DFT results

DFT-HSE06 predicts that a nearest-neighbor Be_Al–V_As pair in zinc-blende AlAs (remark: the host may rearrange around Be_Al–v_As(-2)) has a binding energy (positive if they attract) (Be_Al(-1) + v_As(-1) → Be_Al–v_As(-2)) of -0.20 eV.
r²SCAN+rVV10 gives tetragonal BaSr3Ni in I4mm an electrons per atom (filled shells, Ba 5p) of 6.0, a band centre from the Fermi level (filled shells, Ba 5p) of -14.34 eV, an electrons per atom (filled shells, Ni 3d) of 9.2 and a band centre from the Fermi level (filled shells, Ni 3d) of -1.44 eV.
DFT-r2SCAN predicts that Hf2CS MAX phase in P63/mmc has a volume of 15 Å³ per atom.
r²SCAN+D3(BJ)-ATM gives monoclinic Rb2TiF4Cl2 in C2/m a volume of 21 Å³ per atom.
r²SCAN with HSE06 band edges gives a Pm_Cd center in tetragonal AgCuCdSiSe4 in I-4 (remark: 4f levels left out) a transition level above valence band (+1/0) of 1.36 eV and a transition level below conduction band (+1/0) of 0.01 eV.
DFT-r2SCAN predicts that Zr5ZnBi3 in P63/mcm has a states at Fermi level with spin-orbit coupling of 0.46 per eV per atom.
r²SCAN with HSE06 band edges predicts that K on Ba's site in Ba3In2O6 in I4/mmm (site 4e at 0 0 0.18) (remark: further charges may be stable) has a transition level above valence band (0/-1) of 0.41 eV and a transition level below conduction band (0/-1) of 1.69 eV.
DFT-r2SCAN gives monoclinic Ag3AsO4 in C2/c a gap slope with pressure of -22.6 meV/GPa, a calculated gap slope with log volume of 1.50 eV, a calculated least direct gap slope with log volume of -1.07 eV and a hydrostatic bulk modulus of 66.3 GPa.
r²SCAN+rVV10 predicts that hexagonal B2O3 in P63 has a calculated band gap of 6.6 eV. Experimentally, B2O3 (α, hexagonal, P3121) has a band gap of 9.0 eV.
DFT-r2SCAN gives MnP-type ZrTe in Pnma a density of 7.33 g/cm³, an energy above competing phases of 25 meV/atom, a cohesive energy of 4.99 eV/atom and a states at Fermi level of 0.37 per eV per atom.
r²SCAN+rVV10 predicts that monoclinic Cs3RbK2H6 in C2/m has a mean electron effective mass of 0.52 electron masses.
r²SCAN+rVV10 predicts that the F-43m ZnTe(110)/P63/m Ba4Ta2O9(10-10) interface has a work of separation of 0.57 J/m², a shortest distance across of 1.93 Å and an interface dipole of 2.19 eV.
DFT-r2SCAN gives orthorhombic La2Mg4CoRh in Amm2 a log moment slope with log volume of 1.19 and a hydrostatic bulk modulus of 50.6 GPa.
DFT-r2SCAN predicts that tetragonal Ba2AgAu3Zn4 in P-4m2 has a shear modulus of 13.6 GPa, a Young's modulus of 38.0 GPa, a Poisson ratio of 0.40, a density of 9.03 g/cm³, a hydrostatic bulk modulus of 62.9 GPa and a universal anisotropy index of 2.4.
DFT-r2SCAN predicts that tetragonal La5Mg4Zn in P4/mmm has a field gradient Vzz (Zn) of -0.23 ×10²¹ V/m², a field gradient's asymmetry (Zn) of 0.00, a quadrupole coupling size (Zn) of 0.687 MHz and a highest NQR line (Zn) of 0.206 MHz.
PET-OMat-S (machine-learned potential) gives kesterite Cu2ZnGeS4 in I-4 (uniaxial strain ε = -2% along [110]) a volume of 19 Å³ per atom.
a dielectric-dependent hybrid with spin–orbit coupling predicts that the KTaO3/KNb0.75Sb0.25O3 heterojunction grown on SrTiO3(001) has a hole barrier from the first layer into the second of 0.0790 eV, a calculated first layer's gap of 3.85 eV and a calculated second layer's gap of 3.34 eV.
r²SCAN+rVV10 predicts that C7H11N3O in P21/m has a volume of 9 Å³ per atom. Experimentally, it has a volume of 9.08 Å³/atom (123 K, diffraction).
r²SCAN+rVV10 gives monoclinic La4N2S3 in C2/m a distance to the next valence band of 0.53 eV.
r²SCAN+rVV10 gives the Cmcm NiB(110)/P4/nmm WO3(001) interface a shortest distance across of 1.40 Å and an interface dipole of -1.58 eV.
DFT-r2SCAN predicts that orthorhombic ZrCuGa in Imm2 has a field gradient Vzz (Cu) of 2.55 ×10²¹ V/m², a field gradient's asymmetry (Cu) of 0.07, a quadrupole coupling size (Cu) of 13.6 MHz, a highest NQR line (Cu) of 6.80 MHz, a field gradient Vzz (Ga) of 7.81 ×10²¹ V/m² and a field gradient's asymmetry (Ga) of 0.05.
DFT-r2SCAN predicts that hexagonal Ta4CuGaC2 in P-6m2 has a field gradient Vzz (Cu) of -7.74 ×10²¹ V/m², a field gradient's asymmetry (Cu) of 0.00, a quadrupole coupling size (Cu) of 41.2 MHz, a highest NQR line (Cu) of 20.6 MHz, a field gradient Vzz (Ga) of -13.7 ×10²¹ V/m² and a field gradient's asymmetry (Ga) of 0.00.
r²SCAN and r²SCAN+rVV10 gives tetragonal Ba6Hf5S16 in I4/mmm a highest polar longitudinal frequency of 422 cm-1.
DFT-PBEsol gives the (110) surface of θ-CuAl2 in I4/mcm a surface energy of 1.3 J/m².
r²SCAN and r²SCAN+rVV10 predicts that orthorhombic Ca2MgSbAs in Cmc21 (remark: signs depend on the cell's orientation) has an ions' part of the Pockels coefficient (r33) of -1.25 pm/V, an ions' part of the Pockels coefficient (r42) of 0.09 pm/V, an ions' part of the Pockels coefficient (r51) of -0.19 pm/V, an ions' part of the Pockels coefficient (r23) of -0.09 pm/V and an ions' part of the Pockels coefficient (r13) of 0.22 pm/V.
DFT-PBEsol predicts that cubic PdSi in Pm-3m (remark: without LO-TO splitting) has a highest zone-center phonon frequency of 162 cm⁻¹.
DFT-r2SCAN gives CaO in P63/mmc a rms displacement along one axis at 0 K (Ca) of 0.044 Å and a rms displacement along one axis at 0 K (O) of 0.057 Å.
DFT-r2SCAN gives cubic ZnNi5Se8 in F-43m a magnetisation of 0.097 T and a spin polarisation at Fermi level of 75 %.
WC gives cubic Pt2MnGa in Fm-3m a calculated band gap of 0.0 eV.
r²SCAN+rVV10 predicts that triclinic C14H15N3O4S in P-1 has an energy above hull of 277 meV/atom, a cohesive energy of 4.83 eV/atom and a density of 1.56 g/cm³.
r²SCAN+U+rVV10 predicts that rhombohedral NiSiF6·6H2O in R-3 has a field gradient Vzz (Ni) of -0.035 ×10²¹ V/m², a field gradient's asymmetry (Ni) of 0.00, a quadrupole coupling size (Ni) of 0.137 MHz, a highest NQR line (Ni) of 0.068 MHz, a field gradient Vzz (Si) of 0.035 ×10²¹ V/m² and a field gradient's asymmetry (Si) of 0.00.
r²SCAN+U+rVV10 gives monoclinic V(SO4)2 in C2/m a vibrational free energy (50 K) of 96 meV/atom, a vibrational free energy (100 K) of 94 meV/atom, a vibrational free energy (200 K) of 86 meV/atom, a vibrational free energy (298 K) of 72 meV/atom, a vibrational free energy (600 K) of -2 meV/atom and a vibrational free energy (1000 K) of -151 meV/atom.